First-principles data

Compound; Symmetry; Case; experiment; Method; Result
Al₂Hf; P6/mmm; -; -; r²SCAN; bulk modulus B 119 GPa
AgYS₂; R-3m; -; -; r²SCAN; "theoretical density 5.05 g/cm³; formation energy ΔE_cp relative to the most competing phases 38 meV per atom"
ScGeSbO₆; P321; -; -; r²SCAN; formation energy from the elements -2.3 eV/atom
vanadium diantimonide (VSb₂); I4/mcm; -; -; PBEsol; "density of states N(E) averaged over approximately E_F ± 0.2 eV 0.835 states/eV per atom; direction-averaged Drude plasma frequency 3.231 eV; ħω_p,ab 3.033 eV; bare c-axis plasma frequency ω_p,c 3.594 eV; ρ_0λ averaged over transport directions 14.98 10⁻¹⁶ Ω m²; ρ_0λ within the basal plane 17.32 10⁻¹⁶ Ω m²"
indium(I) iodide (InI); P6₃/mmc; cell parameters taken from LaI; -; PBEsol; Debye temperature Θ_D from the average sound velocity 153.4 K
Na₃RbHF₃; Pm-3m; -; -; r²SCAN+rVV10; "theoretical density 2.72 g/cm³; formation energy ΔE_cp relative to the most competing phases 160 meV per atom; atomisation energy per atom 3.30 eV/atom"
zincblende beryllium sulphide; -; [110] axis strained by +1%, remaining dimensions unchanged; -; rSCAN; "strain energy per atom 0.775 meV per atom; uniaxial tensile stress (negative in compression) 1.964 GPa"
MgHfWO6; P312; -; -; r²SCAN; "theoretical density 7.90 g/cm³; atomisation energy per atom 6.62 eV/atom"
W₃TeI₄; P-1; -; -; HSE06; computed smallest direct gap 1.98 eV
AgScS₂; P3m1; -; -; SevenNet-0 (machine-learned potential); "Hill-averaged shear modulus G_H 16.47 GPa; E_VRH 45.41 GPa; elastic tensor component C11 89.33 GPa; elastic tensor component C12 44.46 GPa; elastic tensor component C13 49.34 GPa; elastic tensor component C33 94.66 GPa"
Al₄GaP₄As (11-20) surface; R3m; 3.9 Å thick layer; -; r²SCAN; "avg. NN distance r_NN 2.296 Å; separation of the film's two opposite outermost atomic planes 2.577 Å; minimum nearest-neighbour distance 2.276 Å"
TlCl; Cmcm; -; TlCl (CsCl structure, Pm-3m): hole mass = 0.58 m_e (along parallel, polaron mass, X point); r²SCAN+rVV10, averaged at 300 K; average hole effective mass 0.55 mₑ
SrTa2V2O11; Cm; -; -; r²SCAN; "theoretical density 5.09 g/cm³; formation energy ΔE_cp relative to the most competing phases -4 meV per atom; atomisation energy per atom 6.61 eV/atom"
Hg₄TeSe₃; P-43m; -; -; PET-OMAD-S (machine-learned potential); average volume per atom 30 A^3/atom
alpha-quartz silicon dioxide; P3₁21; (0001) plane strained biaxially by -2.4%; "unstrained SiO2 (quartz, P3121): thermal conductivity = 7.7 W/(m K), thermal conductivity = 11.1 W/(m K) (single crystal, along c, 311 K, high vacuum apparatus); unstrained SiO2 (α-quartz, P3121): thermal conductivity = 7.5 W/(m K) (in the basal plane, 250 K)"; PET-OMAD-S (machine-learned potential); "isotropic average of the lattice thermal conductivity tensor at 300 K 8.074 W m-1 K-1; κ_lat ⊥ c at 300 K 5.646 W m-1 K-1; lattice thermal conductivity parallel to c (300 K) 12.93 W m-1 K-1; directionally averaged lattice thermal conductivity at 300 K without isotope scattering 8.094 W m-1 K-1"
wolframite-type manganese molybdate; P2/c; -; -; PBEsol+DMFT at 600 K, paramagnetic; "largest unscreened (instantaneous) local moment along one axis within DMFT 4.80 Bohr magnetons; largest screened local moment along one axis from paramagnetic DMFT 4.8 Bohr magnetons; paramagnetic DFT+DMFT gap 2.2 eV"
PdIF; Pca2₁; -; -; HSE06; computed smallest direct gap 1.46 eV
2H-silicon carbide; P6₃mc; +4.5% biaxial strain parallel to (10-10), zero out-of-plane strain; unstrained SiC (cubic, F-43m): smallest direct gap = 6.0 eV (300 K); HSE06@PBE; computed minimum direct band gap 4.837 eV
2H-aluminum nitride; -; under uniaxial strain of +0.75% in the [11-20] direction; unstrained AlN (P63mc): volume = 10.43 Å³/atom (diffraction); TPSS; average volume per atom 11 A^3/atom
AlGa₂As₃; I-4m2; under uniaxial strain of +2.25% in the [100] direction; -; PBE; m_h* (harmonic average over directions) 0.124 mₑ
Tl2ScInSe4; P2/m; -; -; r²SCAN+rVV10; total magnetic moment per atom 0.0 μB per atom
AlGaF₆; R-3; -; -; r²SCAN+rVV10; average volume per atom 11 A^3/atom
TcMn6Ir6; P4/mmm; -; -; r²SCAN; "theoretical density 14.64 g/cm³; formation energy ΔE_cp relative to the most competing phases 33 meV per atom; atomisation energy per atom 5.67 eV/atom; total DOS at the Fermi energy 0.50 per eV per atom"
AlBiB₂S₆; P1; -; -; HSE06; "computed smallest direct gap 2.86 eV; computed band gap including spin-orbit coupling 2.37 eV"
ZFO (ZnFe₂O₄); R3m; -; -; r²SCAN+U; total magnetic moment per atom 0.7 μB per atom
BaAg₂O₂; I4₁/amd; element: Ba; -; PET-OMAD, harmonic, on a structure that the potential relaxed and DFT didn't; MLIP-predicted per-axis RMS thermal displacement of Ba atoms at 298 K 0.106 Å
D019 Fe₃Ge; -; -; volume = 12.21 Å³/atom (diffraction); r²SCAN; average volume per atom 12 A^3/atom
Y₂SiCl₂; P6₃mc; -; -; r²SCAN+rVV10; total magnetic moment per atom 0.0 μB per atom
TiSi₂S₄Br₃; Imma; -; -; r²SCAN+rVV10; formation energy ΔE_cp relative to the most competing phases 33 meV per atom
K₅Se₃; I4/m; -; -; r²SCAN; "theoretical density 2.85 g/cm³; formation energy ΔE_cp relative to the most competing phases 8 meV per atom; atomisation energy per atom 2.73 eV/atom"
Be₂SrAs₂; P-3m1; -; -; r²SCAN+rVV10; static relative permittivity 14
Li₂Si; R-3m; -; -; r²SCAN; formation energy ΔE_cp relative to the most competing phases 34 meV per atom